When ScTiBeSi2 (Cmcm) is calculated with DFT (r2SCAN), the cell volume per atom is 14.9 Å3/atom.
We ran DFT-PBE on HgSO4 (F-43m) (at 2 GPa) and found that its me* is 0.45 m₀.
We ran DFT-PBEsol on L12 PdCu3 (Pm-3m) and found that its min. optical phonon freq. at Γ (imag. as negative) is 152.7 cm-1, its EPC constant λ is 0.114 and its electronic mean free path at T = 300 K is 33.16 nm.
When the Ga_Ge defect (next to 1 Ge and 3 Si) in ordered Ge0.4Si0.6 (C2/m) (1/12 substitution) is calculated with DFT (r2SCAN), the lattice parameter a is 12.99 Å, the cell parameter along the b axis is 3.902 Å, the c is 9.551 Å, the average distance from the dopant site to its 4 nearest neighbors is 2.403 Å and the atomic volume change ΔΩ/Ω0 is 0.010 %.
We ran DFT (r2SCAN) on Ba2BN2Cl (R-3m) and found that its electronic part of the relative permittivity (εel) is 3.39.
When CuHg2AsSe4 (Cm) is calculated with r²SCAN+rVV10, the exfoliation energy (E_exf) is 24.6 meV Å⁻².
We ran r²SCAN+rVV10 on Eu2MgH2O2 (I4/mmm) and found that its maximum on-site magnetic moment is 6.64 Bohr magnetons, its saturation magnetization is 1.70 T and its energy of the lowest non-ferromagnetic order relative to the ferromagnetic state is 8 meV per magnetic atom.
We ran r²SCAN with independent particles and HSE06's gap on NaZnP (P4/nmm) (gap: HSE06, wavelength: 589, thickness: 500) and found that its variation of the optical absorption onset with polarisation is 0.44 eV, its absorption coefficient at 589 nm is 0.01 per μm, its photovoltaic efficiency limit for an absorber thickness of 500 nm is 12.2 % and its IPA optical dielectric constant is 7.84.
We ran r²SCAN+rVV10, from the Fermi surface on La2Pt2I (P63/mmc) and found that its average Drude plasma frequency is 2.52 eV.
When CdNi4Mn7F24 (Cmm2) is calculated with r²SCAN+U, the density is 4.33 g/cm^3 and the decomposition energy (negative if stable) is 9 meV atom⁻¹.
When Cu3SeS2 (Cmcm) is calculated with r²SCAN+rVV10, the density is 5.23 g/cm^3, the E_coh is 3.73 eV atom⁻¹ and the DOS at EF is 0.277 per eV per atom.
We ran DFT (r2SCAN) on alpha-Mg3Bi2 (P-3m1) and found that its G_VRH is 16.94 GPa, its Hill Young's modulus EH is 44.66 GPa, its elastic stiffness c11 is 70.76 GPa, its elastic stiffness c12 is 34.99 GPa and its elastic stiffness c13 is 19.84 GPa. In experiments on it, the shear modulus is 13.4 GPa (resonant ultrasound spectroscopy) and the Young's modulus is 36 GPa (by resonant ultrasound spectroscopy).
When Zr3Pd4Bi4 (Amm2) is calculated with r²SCAN+rVV10, the density is 9.66 g/cm^3, the decomposition energy (negative if stable) is 4 meV atom⁻¹ and the E_coh is 4.76 eV atom⁻¹.
We ran DFT-PBEsol on L10 ZrHg (P4/mmm) and found that its cell volume per atom is 20.5 Å3/atom. Measurements on ZrHg (P4/mmm) find a volume of 20.65 Å³/atom (diffraction).
When ZrInN2 (P4/nmm) (SL with (m, n) = (2, 2)) is calculated with DFT-PBE, the DOS within ~0.4 eV of EF is 0.196 states/eV per atom.
When Y2TaNbO8 (C2) (-2.4% biaxial strain in the (010) plane) is calculated with DFT-PBEsol, the cell volume per atom is 11.7 Å3/atom.
We ran DFT-PBEsol on LuMgPdIn4 (P4/mmm) and found that its lowest principal resistivity ρ_min at 300 K (phonon scattering only) is 10.46 μΩ·cm, its ratio of the largest to the smallest principal resistivity is 1.69, its Ziman resistivity ρe-ph at T = 77 K is 2.40 μΩ·cm, its phonon-limited (1/ρ)(dρ/dT) at T = 300 K is 0.35 % per K, its Drude relaxation time at 300 K is 14.3 fs and its ħω_p (PBEsol) is 5.31 eV.
We ran PET-MAD-S 1.6 (machine-learned potential) on ordered Sc0.5Al0.5N (P-4m2) and found that its cell volume per atom is 12.4 Å3/atom.
We ran DFT-PBE on ordered Mg0.5Zn0.5Se (P3m1) and found that its min. optical phonon freq. at Γ (imag. as negative) is 49.24 cm-1, its average electronic part of the relative permittivity is 5.869 and its polarization-averaged long-wavelength refractive index is 2.423.
We ran hybrid DFT (HSE06) on InAl2P2As (I-4m2) and found that its calculated bandgap is 2.25 eV.
When YPd6Pb (Fm-3m) is calculated with DFT-PBEsol, the density is 11.72 g/cm^3 and the DOS at EF is 0.23 per eV per atom.
We ran r²SCAN+rVV10 on Na2PdBr6 (P-31m) and found that its cell volume per atom is 27.3 Å3/atom.
When Ga7Zr3N9 (P3m1) is calculated with DFT (r2SCAN), the calculated bandgap is 0.00 eV.
We ran DFT (r2SCAN) on TlNd(CN)4 (P4/nbm) (remark: 4f moments left out) and found that its net magnetization is 0.00 μB/atom.